Computed values

Calculations on scandium molybdenum tin carbide (Sc₄Mo₂Sn₃C₃) (#15) with DFT-r2SCAN yield an average QTAIM charge of Sc of 1.58 e, an average QTAIM charge of Mo of 0.84 e, an average QTAIM charge of Sn of -0.81 e and an average QTAIM charge of C of -1.86 e.

With DFT-HSE06, we obtain for As1 Mn1 O1 Sc1 (#129) (biaxial ε_∥ = -0.5%, (001) plane) (remark: doubtful) a lowest q = 0 optical phonon frequency ν_opt (minus sign if imaginary) of 27.98 1/cm.

With DFT-r2SCAN, we obtain for the (112̄) intermetallic Ni₂Pt surface (#12) (Ni₂Pt termination above Ni₂Pt) an out-of-plane displacement of outer platinum atoms (positive away from the slab centre) of 0.01 Å and an out-of-plane displacement of outer nickel atoms (positive away from the slab centre) of -0.03 Å.

Calculations on C₁₄H₈Cu₂N₁₄ (#14) with r²SCAN+rVV10 yield an E_hull of 336 meV/atom, an energy of cohesion of 5.11 eV per atom and a theoretical density of 1.77 g/cm3.

With r²SCAN+rVV10, we obtain for the (101̄7) Ag1 La1 S1 Te1 surface (#166) (Ag termination above La) an energy of the lowest unoccupied surface state below the CBM of 0.11 eV and a tensile surface stress τ averaged over in-plane directions of 0.5 N/m.

Calculations on AlN (F-43m) (+1.5% uniaxial strain along [111]) with DFT-HSE06 yield a calculated lowest direct bandgap of 5.407 eV. Experimentally, AlN (F-43m) has a smallest direct gap of 5.93 eV (film, spectroscopic ellipsometry).

With DFT-r2SCAN, we obtain for intermetallic NaEuPd₂Sn₄ (#38) an average QTAIM charge of Na of 0.82 e, an average QTAIM charge of Eu of 1.29 e, an average QTAIM charge of Pd of -0.93 e and an average QTAIM charge of Sn of -0.06 e.

Calculations on Mo2 Na1 O13 P3 (#14) with DFT-HSE06 yield a calculated smallest direct band-gap energy E_g,dir of 3.09 eV.

Calculations on Sr2Li2AsPO8 (Amm2) with DD-RSH-CAM+SOC yield a calculated bandgap energy of 8.26 eV.

With r²SCAN+rVV10, we obtain for Pt3 S4 Se2 (#156) an enthalpy of formation of -0.43 eV per atom.

Calculations on lanthanum palladium germanide (La₃Pd₂Ge₄) (#12) (-0.5% uniaxial strain parallel to [010]) with MACE-MPA-0 (machine-learned potential) yield a strain energy per atom of 0.156 meV/atom and a σ (uniaxial, tension positive) of -0.421 GPa.

Calculations on Cd2 Ge1 Se4 (#121) (biaxial ε_∥ = +1.6%, (001) plane) with DFT-r2SCAN yield a lowest q = 0 optical phonon frequency ν_opt (minus sign if imaginary) of 50.65 1/cm, an ε_∞ (isotropic average) of 6.103 and a directionally averaged long-wavelength refractive index of 2.470.